Sn3Si2GeN8 (Cm), 10 GPa; PBEsol; harmonic mean of the directional hole effective masses 0.701 m_e
NiV3(PO4)4 (Pm); r²SCAN+U; energy above the convex hull 46 meV/atom; crystallographic density D_x 3.63 g/cc
NiIr5S8 (F-43m); r2SCAN; DOS at the Fermi level 0.55 per eV per atom
Pb2SnSe3 (C2/m); WC (remark: doubtful: it includes the strain energy of another functional's geometry); E_form -0.57 eV per atom
zinc-blende CdTe (F-43m), +1% uniaxial strain along [001]; Stillinger-Weber (force field); strain energy 0.346 meV/atom; uniaxial stress (tension positive) 0.324 GPa
Ni7InSb2 (I4/mmm); r2SCAN; Ni 3d partial density of states at the Fermi level per eV per Ni atom 0.49; In 5s partial density of states at the Fermi level per eV per In atom 0.084; In 5p partial density of states at the Fermi level per eV per In atom 0.16; Sb 5s partial density of states at the Fermi level per eV per Sb atom 0.025; Sb 5p partial density of states at the Fermi level per eV per Sb atom 0.32
Ba2La2O5 (Pnma), electrons as charge carriers; r²SCAN + SOC; Seebeck coefficient α for a doping density of 1e+18/cm³ at 300 K -424 μV K⁻¹; Seebeck coefficient α for a doping density of 1e+19/cm³ at 300 K -233 μV K⁻¹; Seebeck coefficient α for a doping density of 1e+20/cm³ at 300 K -77 μV K⁻¹; Seebeck coefficient α for a doping density of 1e+21/cm³ at 300 K -16 μV K⁻¹
amorphous Si–Y–O–N (24.6 at.% Si, 12.7 at.% Y, 51.4 at.% O and 11.3 at.% N); HSE06 (remark: a learned potential made the glass); calculated electronic band gap taking tail states into account 4.859 eV
LuAg4 (I4/m); r2SCAN; Lu-site V_zz -6.58 ×10²¹ V/m²; lutetium electric field gradient (EFG) asymmetry parameter 0.00; Lu quadrupolar coupling magnitude 556 MHz; position of the highest-frequency peak in the lutetium NQR spectrum 119 MHz; Ag-site V_zz -4.59 ×10²¹ V/m²; silver electric field gradient (EFG) asymmetry parameter 0.50
YInI6 (C2); r²SCAN shifted to the HSE06 gap + SOC; calculated excess of the optical onset over the energy gap 0.12 eV; photon energy at which the direct absorption coefficient reaches 10 μm⁻¹ 2.78 eV; α_direct at λ = 589 nm 0.00 per μm; ideal solar conversion efficiency of a 0.5 micron thick PV cell without phonon-assisted absorption 15.6 %
NiPdV2O8 (P-3m1); r²SCAN+U; magnetic moment per atom 0.17 μB/atom
Na3Y3(BO3)4 (P63mc); r²SCAN + SOC; spin splitting of the valence band 0.00 meV; conduction-electron spin splitting 0.00 meV
Sr2GaSbAs (P21/m); r²SCAN+rVV10; optical absorption per unit volume of a small spherical particle in water between 400 and 700 nm 10 μm²/μm³; optical absorption per unit volume of a small spherical particle in water between 700 and 1350 nm 5.5 μm²/μm³
Sc9InAl2 (P4/mmm); r2SCAN; DOS at the Fermi level 0.69 per eV per atom
BaLu2Se4 (Fd-3m); PBEsol; V/N 31.6 Å^3/atom; vs experiment: BaLu2Se4 (Pnma): volume = 27.54 Å³/atom (293 K, diffraction)
hexagonal AlN(10-10) grown on orthorhombic Al4CO4(110); r²SCAN+rVV10; interface separation energy 1.70 J m-2; closest atomic contact across the interface 1.85 Å; interface dipole (ID) -0.573 eV